Computed values

Formula; Symmetry; System; Theory; Remark; Result; lab value
Bi2NiRuO6; P21/c, No. 14; -; r2SCAN+U; -; "average Bader volume per Bi atom 16.8 Å³; average Bader volume per Ni atom 9.0 Å³; average Bader volume per Ru atom 10.7 Å³; average Bader volume per O atom 11.6 Å³"; -
NbIrGe; Pnma; (210) surface, ending in Ge over Nb; DFT (r2SCAN); -; E_vac − EF 4.64 eV; -
Ca2CdP2; Cmc21, No. 36; -; full matrix elements in PBEsol, on HSE06's bands; not converged; hole mobility calculated with full matrix elements 90 cm²/(V s); -
NH4NaPO3F·H2O; Pc; -; r2SCAN+rVV10; -; "stiffness coefficient c11 55.5 GPa; stiffness coefficient c12 27.2 GPa; stiffness coefficient c13 26.2 GPa; stiffness coefficient c22 54.8 GPa; stiffness coefficient c23 20.5 GPa; stiffness coefficient c33 68.9 GPa"; -
PtAgGa6; P-6m2, No. 187; -; DFT (r2SCAN); doubtful: it relaxed to a cell whose proportions differ from the given one's by over 8%; DOS within ~0.2 eV of EF 0.345 states/eV per atom; -
wurtzite-derived Mg2SbN3; Cmc21, No. 36; -; DFT (r2SCAN); -; "refractive index na (E ∥ a) 2.196; index of refraction for b-polarized light 2.202; refractive index for polarisation parallel to the c-axis 2.300"; -
PdTe (palladium monotelluride); R3m, No. 160; -; DFT (r2SCAN); metallic, and in good metals electrons carry most of the heat; "bulk-to-shear modulus ratio 2.86; longitudinal wave velocity 3.90 km/s; shear sound velocity 1.90 km/s; average acoustic velocity 2.14 km/s; ΘD 225 K; minimum phonon thermal conductivity 0.53 W/m·K"; PdTe (NiAs-type hexagonal, P63/mmc): Debye temperature 213 K (single crystal, calorimetric, low-temperature specific heat)
Sc6Mg5Al; Cmmm, No. 65; -; DFT (r2SCAN); -; "average Sc Bader charge 1.03 e; average Mg Bader charge -0.52 e; average Al Bader charge -3.17 e"; -
Ag2BaGeS4 (001)/ferroelectric orthorhombic HfO2 (100) heterojunction; -; -; r2SCAN+rVV10 with HSE06 band edges; -; "VBO (Ag2BaGeS4 relative to HfO2) 3.03 eV; CBO (Ag2BaGeS4 relative to HfO2) -1.38 eV"; -
Hf4CuP; P4/mcc, No. 124; -; DFT (r2SCAN); -; "average Bader volume per Hf atom 17.8 Å³; average Bader volume per Cu atom 18.0 Å³; average Bader volume per P atom 19.3 Å³"; -
MgHf2Pt9; P4/mmm, No. 123; -; DFT (r2SCAN); -; "CIE L* 82; CIELAB a* 0.00; CIELAB b* -2; CIELAB chroma C* 2"; -
TaNbW2B4; Pmm2, No. 25; -; DFT (r2SCAN); metallic, and in good metals electrons carry most of the heat; "bulk-to-shear modulus ratio 1.52; longitudinal wave velocity 6.78 km/s; shear sound velocity 4.02 km/s; average acoustic velocity 4.45 km/s; ΘD 599 K; minimum phonon thermal conductivity 1.7 W/m·K"; -